Computed values

When La₂PtAu₃Ge₄ (space group P4̄m2) is calculated with DFT (r2SCAN), the energy above hull is 59 meV/atom, the cohesive energy is 4.64 eV/atom, the states at Fermi level is 0.43 per eV per atom, the unenhanced Sommerfeld coefficient is 10.2 mJ/(mol K²), the density is 10.87 g/cm³ and the formation energy with spin-orbit coupling is -0.725 eV/atom.
We ran r2SCAN+rVV10 on Sr3Ce2ThBi6 (space group C2/m) and found that its energy above hull is 45 meV/atom, its cohesive energy is 4.03 eV/atom, its states at Fermi level is 0.27 per eV per atom, its unenhanced Sommerfeld coefficient is 7.7 mJ/(mol K²), its density is 7.73 g/cm³ and its formation energy with spin-orbit coupling is -1.032 eV/atom.
When Co₅AlCu (space group I4mm) ((001) in-plane biaxial strain of +0.8%) is calculated with PBEsol+DMFT, the electronic heat capacity coefficient γ is 79.03 mJ/(mol K²).
When CoFe2Si (space group Fm-3m) is calculated with PBEsol+DMFT, the electronic heat capacity coefficient γ is 86.08 mJ/(mol K²).
We ran DFT (r2SCAN) on YNiSn₃ (space group Pbcm) and found that its energy above hull is 55 meV/atom, its cohesive energy is 4.14 eV/atom, its states at Fermi level is 0.46 per eV per atom, its unenhanced Sommerfeld coefficient is 5.40 mJ/(mol K²), its density is 7.41 g/cm³ and its formation energy with spin-orbit coupling is -0.426 eV/atom.
When Ba₈Ga₂Sn (space group C2/m) is calculated with DFT (r2SCAN), the energy above hull is 31 meV/atom, the cohesive energy is 2.65 eV/atom, the states at Fermi level is 0.43 per eV per atom, the unenhanced Sommerfeld coefficient is 11.1 mJ/(mol K²), the density is 4.62 g/cm³ and the formation energy with spin-orbit coupling is -0.361 eV/atom.
We ran DFT (r2SCAN) on LaRhPdIn (space group P6̄m2) and found that its energy above hull is 34 meV/atom, its cohesive energy is 4.73 eV/atom, its states at Fermi level is 0.54 per eV per atom, its unenhanced Sommerfeld coefficient is 5.08 mJ/(mol K²) and its density is 8.91 g/cm³.
When Nb₂As (space group Pnma) is calculated with DFT (r2SCAN), the energy above hull is 55 meV/atom, the cohesive energy is 5.83 eV/atom, the states at Fermi level is 0.52 per eV per atom, the unenhanced Sommerfeld coefficient is 3.69 mJ/(mol K²) and the density is 8.48 g/cm³.
When Ag3Sn with Co on 4 of 18 Ag sites is calculated with DFT (r2SCAN) (remark: it fails the test of stability), the volume change on forming from the elements is -5.19 %, the heat of formation is 0.119 eV/atom and the energy above competing phases is 0.13 eV/atom.
We ran PBEsol, harmonic, at constant volume on potassium metatantalate (KTaO3) (space group Pm3̄m) and found that its harmonic heat capacity at 298 K by PBEsol is 101.0 J/(mol K). Measurements on KTaO3 (Pm-3m) find a heat capacity of 100 J/(mol K) (powder, 303.15 K, differential scanning calorimetry).
We ran a learned potential, quasi-harmonic to first order, at constant pressure, without any electrons' part, on a structure that the potential relaxed and DFT didn't on YAg₄Al₂ (space group I4/mmm) and found that its heat capacity at constant pressure at 300 K by a learned potential is 171.5 J/(mol K).
When Cu₅SiSb (space group P4/mmm) is calculated with DFT (r2SCAN), the energy above hull is 101 meV/atom, the cohesive energy is 3.77 eV/atom, the states at Fermi level is 0.23 per eV per atom, the unenhanced Sommerfeld coefficient is 3.71 mJ/(mol K²), the density is 7.88 g/cm³ and the formation energy with spin-orbit coupling is 0.045 eV/atom.
We ran DFT (r2SCAN) on TaZn₁₆ (space group Cmcm) and found that its energy above hull is 0.0 meV/atom, its cohesive energy is 1.88 eV/atom, its states at Fermi level is 0.20 per eV per atom, its unenhanced Sommerfeld coefficient is 8.2 mJ/(mol K²), its density is 8.30 g/cm³ and its formation energy with spin-orbit coupling is -0.028 eV/atom.
We ran r2SCAN+U on Bi₂FeSbO₈ (space group Cmmm) and found that its energy above hull is 124 meV/atom, its states at Fermi level is 0.22 per eV per atom, its unenhanced Sommerfeld coefficient is 6.1 mJ/(mol K²), its density is 7.60 g/cm³ and its formation energy with spin-orbit coupling is -1.250 eV/atom.
We ran DFT (r2SCAN) on Ca₂MgZnN (space group P4/mmm) and found that its energy above hull is 110 meV/atom, its cohesive energy is 2.95 eV/atom, its states at Fermi level is 0.39 per eV per atom, its unenhanced Sommerfeld coefficient is 4.65 mJ/(mol K²) and its density is 2.99 g/cm³.
When Sc4Rh2Cu3 (space group C2/m) is calculated with DFT (r2SCAN), the energy above hull is 101 meV/atom, the cohesive energy is 4.82 eV/atom, the states at Fermi level is 0.54 per eV per atom, the unenhanced Sommerfeld coefficient is 11.43 mJ/(mol K²) and the density is 6.54 g/cm³.
We ran r2SCAN+rVV10 on amorphous Zr60Mg40 oxide (remark: a learned potential made the glass) and found that its vibrational entropy at 300 K is 2.16 k_B per atom and its zero-point energy is 69.2 meV/atom.
When Sc₅IrGa₂ (space group I4/mcm) is calculated with DFT (r2SCAN), the energy above hull is 78 meV/atom, the cohesive energy is 4.76 eV/atom, the states at Fermi level is 0.67 per eV per atom, the unenhanced Sommerfeld coefficient is 12.64 mJ/(mol K²), the density is 5.73 g/cm³ and the formation energy with spin-orbit coupling is -0.647 eV/atom.
We ran DFT (r2SCAN) on SrPdPuSe₃ (space group Cmcm) and found that its cohesive energy is 4.42 eV/atom, its states at Fermi level is 0.29 per eV per atom, its unenhanced Sommerfeld coefficient is 4.14 mJ/(mol K²), its density is 7.50 g/cm³ and its formation energy with spin-orbit coupling is -1.636 eV/atom.
We ran DFT (r2SCAN) on Hf₄GaAsN₂ (space group P6̄m2) and found that its energy above hull is 112 meV/atom, its cohesive energy is 6.38 eV/atom, its states at Fermi level is 0.33 per eV per atom, its unenhanced Sommerfeld coefficient is 6.24 mJ/(mol K²), its density is 12 g/cm³ and its formation energy with spin-orbit coupling is -1.284 eV/atom.
We ran r2SCAN+rVV10 on a-Si₀.₇Sr₀.₃O₁.₂₇₉N₀.₂₈₁ (remark: a learned potential made the glass) and found that its vibrational entropy at 300 K is 2.00 k_B per atom and its zero-point energy is 92.2 meV/atom.
When Sc₃BiSb₂ (space group Immm) is calculated with r2SCAN, harmonic, the ratio of the lowest phonon gap's upper edge to its lower (1 if there is no gap) by r2SCAN is 1.18, the zero-point energy by r2SCAN is 26.6 meV per atom and the vibrational entropy at 298 K by r2SCAN is 223.2 J/(mol K).
We ran DFT (r2SCAN) on Fe₂Rh₃Pd₃ (space group Pmmm) and found that its energy above hull is 59 meV/atom, its cohesive energy is 4.83 eV/atom, its states at Fermi level is 0.77 per eV per atom, its unenhanced Sommerfeld coefficient is 14.56 mJ/(mol K²) and its density is 11.01 g/cm³.
We ran PBEsol+DMFT on Nb3ZrS5Te3 (space group P3m1) and found that its electronic heat capacity coefficient γ is 28.27 mJ/(mol K²).